First-principles data

| Compound | Space group | Case | Functional | Remark | Result | measured |
|---|---|---|---|---|---|---|
| LaVSb3 | Pbcm, no. 57 | - | r2SCAN+rVV10 | - | ρ 7.13 g/cc; formation energy ΔEcp relative to the most competing phases -1 meV/atom; cohesion energy 4.25 eV/atom; D(EF) 0.41 per eV per atom | - |
| Ca2ZnO3 | Cc, no. 9 | - | DFT-r2SCAN | without LO-TO splitting | ω_max(Γ) 515 cm-1 | - |
| zircon-type scandium orthoarsenate | - | V_O center | r2SCAN with HSE06 band edges | further charges may be stable | zero-phonon line energy E_ZPL for capture of an electron by the defect with charge +2 3.52 eV; classical barrier for electron capture by multiphonon emission at a center of charge +2 0.04 eV | - |
| Ag6SiO4(SeO4) | I41/amd, no. 141 | V_Si center, chemical potential limit: equilibrium with host decomposition phases | r2SCAN with HSE06 band edges | - | formation energy E_f of the defect with charge +1 for a Fermi level at the top of the valence band 4.57 eV; formation energy E_f of the defect with charge 0 for a Fermi level at the top of the valence band 3.78 eV; formation energy E_f of the defect with charge -1 for a Fermi level at the top of the valence band 5.09 eV | - |
| Rb2KCdBr5 | I4/mcm, no. 140 | - | r2SCAN+rVV10 | - | rubidium electric field gradient (Vzz) -4.52 ×10²¹ V/m²; Rb-site field-gradient asymmetry parameter 0.48; Rb quadrupolar coupling constant CQ (absolute value) 14.6 MHz; highest NQR transition frequency for Rb 7.58 MHz; potassium electric field gradient (Vzz) -0.24 ×10²¹ V/m²; K-site field-gradient asymmetry parameter 0.00 | - |
| InAl2Sb3 | Imm2 | +0.75% shear strain between [010] and [100] | DFT-PBEsol | without LO-TO splitting | ω_max(Γ) 307 cm-1 | - |
| La2NiZrO6 | P21/c | - | r2SCAN+U | - | shear modulus G 70 GPa; Young's modulus 183 GPa | - |
| beta-gallium monoselenide | - | Ni_Se center, 1/16 substitution | DFT-HSE06 | - | theoretical widest band gap in the vicinity of the Fermi level 1.122 eV; theoretical energy separation between the highest filled and lowest empty states 1.122 eV | undoped GaSe (P63/mmc): band gap 2.01 eV (295 K, photoluminescence peak) |
| ZrS2/MoSe2 bilayer | - | - | r2SCAN+rVV10 with HSE06 band edges | this method failed a lab check: barrier for holes | valence band lineup (MoSe2 measured from ZrS2) 1.32 eV | - |
| SrRuZnP | P4/nmm, no. 129 | - | DFT-r2SCAN | - | density of electronic states at εF 0.44 per eV per atom | - |
| Ti3Y/a-Al2O3 stack | - | - | DFT-r2SCAN | a learned potential made the glass | Φm of the separated electrode 2.95 eV; work per unit area to separate the interface without relaxation 4.07 J/m² | - |
| (01-12) chromium sesquioxide surface | R-3c, no. 167 | - | DFT-r2SCAN | - | surface formation energy 1.63 J/m² | - |
| Bi4GeS7 | Cm, no. 8 | mobile electrons | r2SCAN with spin–orbit coupling | The undoped crystal's own electrons and holes change the coefficient by 10 μV/K or more up to 10¹⁹ per cm³ at 600 K and up to 10¹⁹ at 900 K, and the second set's often at heavier doping and lower temperature too. Those values hang on the gap, and on giving electrons and holes the same relaxation time. r2SCAN usually makes a gap too narrow. HSE06 gives these bands a gap of 0.56 eV | Seebeck coefficient (1e+18 cm⁻³ doping, 900 K) -132 uV/K; Seebeck coefficient (1e+19 cm⁻³ doping, 900 K) -166 uV/K; Seebeck coefficient (1e+20 cm⁻³ doping, 900 K) -131 uV/K | - |
| LiCuPtO4 | Imma, no. 74 | - | r2SCAN+U | - | lithium electric field gradient (Vzz) 0.04 ×10²¹ V/m²; copper electric field gradient (Vzz) -14.1 ×10²¹ V/m²; Cu-site field-gradient asymmetry parameter 0.16; Cu quadrupolar coupling constant CQ (absolute value) 75.3 MHz; highest NQR transition frequency for Cu 37.8 MHz | - |
| BaCoSbO5 | C2/c, no. 15 | - | r2SCAN+U | - | formation energy -1.95 eV/atom | - |
| Sr2Ca2IrO6 | C2, no. 5 | - | DFT-r2SCAN | - | incompressibility 114 GPa | - |
| MgCuAs | P4/nmm | (100) surface, ending in half a plane of MgCuAs over MgCuAs | DFT-r2SCAN | - | surface formation energy 1.02 J/m² | - |
| (001) YZr2N3 surface | I4/mmm, no. 139 | top layer ZrN, then ZrN | DFT-r2SCAN | - | work function φ 1.99 eV | - |
| Ba12RhAu6 | R-3, no. 148 | - | DFT-r2SCAN | metallic, and in good metals electrons carry most of the heat | Pugh's ductility index (B/G) 2.56; speed of longitudinal sound waves 2.29 km/s; S-wave velocity VS 1.16 km/s; average sound velocity 1.30 km/s; Debye temperature 111 K; minimum phonon thermal conductivity 0.21 W m⁻¹ K⁻¹ | - |
| C12H8N2O4Zn | Fdd2 | - | r2SCAN+rVV10 | - | electron occupation of the 2p subshell per nitrogen atom 3.7; band center ε_2p − E_VBM of occupied N states -4.64 eV; electron occupation of the 1s subshell per hydrogen atom 0.7; band center ε_1s − E_VBM of occupied H states -5.92 eV; electron occupation of the 3d subshell per zinc atom 10; band center ε_3d − E_VBM of occupied Zn states -4.18 eV | - |
| TaV2O6 | P42/mnm | - | DFT-r2SCAN | - | highest magnetic moment on any atom 1.20 μB; saturation magnetisation μ_0M_s 0.37 T; absolute spin polarisation at the Fermi level 100 %; energetic preference for ferromagnetism over the lowest-lying alternative ordering 33 meV per magnetic atom | - |
| C | Fd-3m | Mg on C's site next to a vacancy of C | DFT-HSE06 | Mg_C–v_C(-4) may not be converged | association energy (positive means attraction) for (Mg_C-V_C) (q = -4) formed from Mg_C (q = -2) + V_C (q = -2) 6.23 eV | - |
| NaCuO | I4/mmm | - | DFT-r2SCAN | - | vibrational free energy at 50 K 50 meV/atom; vibrational free energy at 100 K 47 meV/atom; vibrational free energy at 200 K 33 meV/atom; vibrational free energy at 298 K 11 meV/atom; vibrational free energy at 600 K -98 meV/atom; vibrational free energy at 1000 K -300 meV/atom | - |
| Sr2CaMoO6 | Fm-3m, no. 225 | - | DFT-r2SCAN | - | mean atoms-in-molecules (AIM) basin volume for Sr 17.8 Å3; mean atoms-in-molecules (AIM) basin volume for Ca 10.2 Å3; mean atoms-in-molecules (AIM) basin volume for Mo 8.1 Å3; mean atoms-in-molecules (AIM) basin volume for O 14.4 Å3 | - |